## Ca₃InN₃ (010) surface (space group No. 63), Ca-terminated, with Ca₂N₃ beneath
r2SCAN results
surface energy: 0.71 J/m2

## Ba₂CaB₁₈ (space group No. 123)
r2SCAN results
permittivity at 633 nm (ε1): 12
permittivity at 633 nm (ε2): 0.95

## Sc₂GaS₄ (space group No. 12)
r2SCAN results
density: 3.02 g/cm³

## Ba₂BiSbO₆ (space group No. 148)
r2SCAN results
computed band gap: 2.34 eV

## BeO (space group No. 223)
r2SCAN results
elastic constant (C11): 409 GPa
elastic constant (C12): 66.2 GPa
elastic constant (C44): 65.8 GPa

## Cu₃Zn(P₂O₇)₂ (space group No. 14)
r2SCAN results
nearest neighbours (P–O): 1.49 Å
nearest neighbours (Zn–O): 1.85 Å
nearest neighbours (Cu–O): 1.92 Å

## Ti₆RuFe (100) surface (space group No. 139), film thickness 6.3 Å
PET-OMat-S (machine-learned potential) results
surface energy: 1.78 J/m2

## KCa₂InCl₆ (space group No. 146)
r2SCAN results
remark: doubtful
hole mass (harmonic mean over directions): 2.965 m_e

## M-DyNbO₄
r2SCAN results
bulk over shear modulus: 2.41
longitudinal sound speed: 5.79 km/s
transverse sound speed: 2.99 km/s
mean sound speed: 3.35 km/s
Debye temperature: 433 K
minimum lattice thermal conductivity: 1.2 W/(m K)

## B-Ta₂O₅ (space group No. 15), point defect Pt_Ta
DD-RSH-CAM results
remark: further charges may be stable
emission width at 300 K (electron capture at charge 0): 0.73 eV

## YSc₂Ni₃ (space group No. 123), in the YSc₂Pd₃ lattice
LDA results
density of states within about 0.2 eV of the Fermi level: 0.753 states/eV per atom

## Cu₂SnTe₃ (011) surface (space group No. 44), Cu-terminated, with Te beneath
r2SCAN+rVV10 results
work function: 4.43 eV

## ordered Mg₁.₇₅Cd₀.₂₅Si (space group No. 215)
r2SCAN results
lattice constant a: 6.330 Å
density: 2.585 g/cm³
mean distance to the nearest neighbour: 2.733 Å
shortest distance from Si to its first shell of neighbours: 2.716 Å
longest distance from Si to its first shell of neighbours: 2.767 Å

## La₈PtAu₂ (space group No. 12)
r2SCAN results
unscreened plasma energy of free electrons: 2.34 eV
least unscreened plasma energy over polarisations: 2.06 eV
lowest plasmon: 10.87 eV
plasmonic quality −ε1/ε2 at 633 nm: 0.53
sunlight absorbed by an opaque piece: 34 %
daylight through a 10 nm film: 23 %

## NaMnP2O7 (space group P21)
r2SCAN+U results
electrons per atom (filled shells, Mn 3d): 4.8
band centre from the valence band top (filled shells, Mn 3d): -3.61 eV
electrons per atom (filled shells, P 3p): 1.1
band centre from the valence band top (filled shells, P 3p): -5.91 eV
electrons per atom (filled shells, O 2p): 5.1
band centre from the valence band top (filled shells, O 2p): -3.59 eV

## BaSrHgAs2 (space group Cmc21)
r2SCAN+rVV10 shifted to the HSE06 gap results
refractive index at 589 nm (along a): 4.06
refractive index at 589 nm (along b): 3.70
refractive index at 589 nm (along c): 3.71

## Li₂MgBr₄ (space group No. 65)
HSE06+BSE results
refractive index at 589 nm with excitons: 2.020

## NiAuBi₃ (space group No. 11)
r2SCAN+rVV10 results
interband ε2 (3 eV): 17
interband ε2 (5 eV): 6.7

## AgMgSn (space group No. 107), in the AgInSn lattice
PBEsol+SOC results
density of states within about 0.2 eV of the Fermi level: 0.400 states/eV per atom

## Ca₂CuFeO₃S (space group No. 129)
r2SCAN results
remark: without LO-TO splitting
highest zone-center phonon: 672 cm-1

## MoNb₃C₂N₂ (space group No. 123)
PET-OMat-S (machine-learned potential) results
lowest optical phonon at the zone centre (negative if imaginary): -228.9 cm⁻¹

## C₁₀H₁₃NaO₉ (space group No. 2)
r2SCAN + SOC results
valence spin splitting: 0.00 meV
valence spin splitting coefficient α: 0.00 eV Å
conduction spin splitting: 0.00 meV
conduction spin splitting coefficient α: 0.00 eV Å

## SrHg (space group Pm-3m)
r2SCAN results
interband ε2 (3 eV): 3.4
interband ε2 (5 eV): 5.9

## AgCuHgGeS₄ (space group No. 82), electron self-trapping
r2SCAN results
remark: no self-trapped carrier was found
trapping energy: 0.00 eV

## MgPt₁₂B₄ (space group No. 204)
r2SCAN results
interband ε2 (0.5 eV): 43
interband ε2 (0.75 eV): 35
interband ε2 (1 eV): 39
interband ε2 (1.25 eV): 32
interband ε2 (1.5 eV): 35
interband ε2 (2 eV): 26

## C22H12S (space group P21)
r2SCAN+rVV10 results
nearest neighbours (C–H): 1.08 Å
nearest neighbours (C–C): 1.36 Å
nearest neighbours (C–S): 1.74 Å

## Mg₂Ag₉Sn (space group No. 123)
r2SCAN results
resistivity times mean free path along worst axis: 21.2 ×10⁻¹⁶ Ω m²

## Si (space group No. 17), neutral point defect V_Si (site 5 of 7), supercell size: 72 atoms, reference: pure elements
SevenNet-l3i5 (machine-learned potential) results
formation energy: 2.10 eV

## BaTa₂O₆ (space group No. 51), holes
r2SCAN + SOC results
highest power factor over relaxation time (300 K): 18 ×10¹⁰ W/(m K² s)
highest power factor over relaxation time (600 K): 30 ×10¹⁰ W/(m K² s)
highest power factor over relaxation time (900 K): 40 ×10¹⁰ W/(m K² s)

## Cs₂BaU₂O₇ (space group No. 139)
r2SCAN+U results
electrons per atom (filled shells, Cs 5p): 5.9
band centre from the valence band top (filled shells, Cs 5p): -8.17 eV
electrons per atom (filled shells, Ba 5p): 5.9
band centre from the valence band top (filled shells, Ba 5p): -12.07 eV
electrons per atom (filled shells, U 6d): 1.6
band centre from the valence band top (filled shells, U 6d): -3.77 eV

## La₂OSe₂ (space group No. 62), at T = 300 K
r2SCAN+rVV10 results
lattice thermal conductivity: 2.3 W/(m K)
isotopically pure lattice thermal conductivity: 2.3 W/(m K)
lattice thermal conductivity in 100 nm grains: 1.7 W/(m K)
lattice thermal diffusivity: 1.5 mm²/s
isochoric heat capacity: 1.54 MJ/(m³ K)
heat capacity weighted anharmonic linewidth percent of frequency: 1.9

## SiP (space group No. 58), at p = 8 GPa
HSEsol results
volume: 15.9 Å³/atom
observed: SiP (Cmc21) at ambient pressure: volume = 20.64 Å³/atom (293 K, diffraction)